{"formula": "hexagonal HfSi2", "sg": "P6_222, #180", "xc": "a learned potential, at 300 K with vibrations, on a structure that the potential relaxed and DFT didn't", "V(300 K) from an ML potential including phonons [Å3/atom]": 16.19, "experiment": "HfSi2 (Cmcm): volume 16.23 Å³/atom (diffraction)"}